Computed values

Ga2AlP2As in I-4m2 by PET-OMAD-S (machine-learned potential) → single-crystal elastic constant C44 55.61 GPa, Poisson's ratio ν_H in the Hill approximation 0.263, Vickers hardness H_V from an empirical formula 6.351 GPa, speed of sound (longitudinal, polycrystalline) 5.728 km/s, S-wave velocity of the polycrystalline material 3.248 km/s, Debye temperature from elastic constants 389.4 K
P2Cl4 in P-1 by r2SCAN+D4 → lattice energy 58.1 kJ/mol
hcp hafnium metal by PBE → mean atomic volume 22.6 Å³ per atom [expt.: volume 22.35 Å³/atom (diffraction)]
α-elemental boron in R-3m, neutral interstitial He atom (He_i), 48-atom cell by r2SCAN → greatest distance moved by any host atom 0.049 Å